At the DFT (r2SCAN) level, Nb5Al3B (space group P63/mcm, hexagonal) shows an interband ε_2 at 0.5 eV of 66, an interband ε_2 at 0.75 eV of 47, an interband ε_2 at 1 eV of 35, an interband ε_2 at 1.25 eV of 30, an interband ε_2 at 1.5 eV of 31 and an interband ε_2 at 2 eV of 27.

According to rev-vdW-DF2, Ni4AgBi5 (space group Cmcm, orthorhombic) has a net spin moment of 0.00 μB/atom.

According to vdW-DF-cx, Sr3NbSn2O9 (space group P-3m1, trigonal) (fixed Ba3NbSn2O9 cell) has a mean density of states in a window of roughly ±0.4 eV centred on E_F of 0.282 states/eV per atom.

At the HISS level, Fe3GaSi2 (space group P4/mmm, tetragonal) shows a calculated E_gap of 0.00 eV.

According to DFT (r2SCAN), La2Co (space group Pnma, orthorhombic) has an interband ε_2 at 3 eV of 16 and an interband ε_2 at 5 eV of 6.2.

At the HSE06+SOC level, electrons in CdC5ONH5Cl2 (space group C2/c) shows a Seebeck coefficient (1e+18 cm⁻³ doping, 300 K) of -688 μV/K, a Seebeck coefficient (1e+19 cm⁻³ doping, 300 K) of -490 μV/K, a Seebeck coefficient (1e+20 cm⁻³ doping, 300 K) of -291 μV/K and a Seebeck coefficient (1e+21 cm⁻³ doping, 300 K) of -99 μV/K.

According to DFT (r2SCAN), Cu2Zn3Ga (space group C2/m, monoclinic) has a Cu 3d projected DOS at the Fermi level (states/eV per Cu atom) of 0.058, a Zn 3d projected DOS at the Fermi level (states/eV per Zn atom) of 0.006, a Ga 4s projected DOS at the Fermi level (states/eV per Ga atom) of 0.042 and a Ga 4p projected DOS at the Fermi level (states/eV per Ga atom) of 0.33.

In experiments on SnS0.75Se0.25 (alloy, orthorhombic, Pnma), the smallest direct gap is 1.2 eV (film, UV-Vis transmission). According to evGW0@r²SCAN, Sn4SeS3 (space group Cm, monoclinic) (Cm ordered phase, 50% dissimilar pairs) has a calculated E_gap of 0.59 eV.

According to MACE-MPA-0 (machine-learned potential), Ba2HfO4 (space group I4/mmm, tetragonal) (ε_biax = +1% in the (110) plane) has an E_strain of 2.279 meV per atom and an average of the two in-plane principal stresses (tension taken as positive) of 2.087 GPa.

According to DFT (r2SCAN), Pd2AgAu9 (space group P4/mmm, tetragonal) has a spectral reflectance R(λ) at 450 nm of 55 %, a spectral reflectance R(λ) at 550 nm of 57 %, a spectral reflectance R(λ) at 633 nm of 60 % and a spectral reflectance R(λ) at 650 nm of 62 %.

According to DFT (r2SCAN), Y3MgFe8 (space group R3m, rhombohedral) has a formation energy from the elements of 0.06 eV per atom.

At the r²SCAN+rVV10 level, CsAgThS3 (space group Cmcm, orthorhombic) shows a principal component of the electric field gradient at the cesium site of 5.95 ×10²¹ V/m², a η_Q(Cs) of 0.08, a Cs NQCC (absolute value) of 0.494 MHz, a highest-frequency Cs NQR line of 0.106 MHz, a principal component of the electric field gradient at the silver site of -3.89 ×10²¹ V/m² and a η_Q(Ag) of 0.39.

At the DFT (r2SCAN) level, scandium monogermanide (space group I41/amd, tetragonal) shows a density of states at the Fermi energy of 0.75 per eV per atom.

At the hybrid DFT (HSE06) level, Si(110)/TiSi(010) heterointerface with In atoms occupying Si sites (1.59×10¹⁴/cm²) (remark: an idealized interface; the same calculation in r2SCAN failed its lab check) shows an electron barrier height of 0.47 eV and a Schottky barrier height for holes of 0.68 eV.

At the DFT (r2SCAN) level, ZnInRhO4 (space group Imma) shows a centre of the most intense infrared absorption band of 448 cm⁻¹, an intensity of the strongest IR band of 838 km/mol, a total IR intensity of 3620 km/mol and a highest polar LO phonon frequency of 640 cm⁻¹.

At the r²SCAN shifted to the HSE06 gap level, Li4RhOsO6 (space group C2, monoclinic) shows a calculated E_onset − E_g of 0.26 eV, a threshold energy for direct absorption of 10 per micrometer of 2.93 eV, a direct optical absorption coefficient α at λ = 589 nm of 0.00 per μm and a theoretical maximum power conversion efficiency of a 0.5 μm thick solar cell from direct absorption of 7.9 %.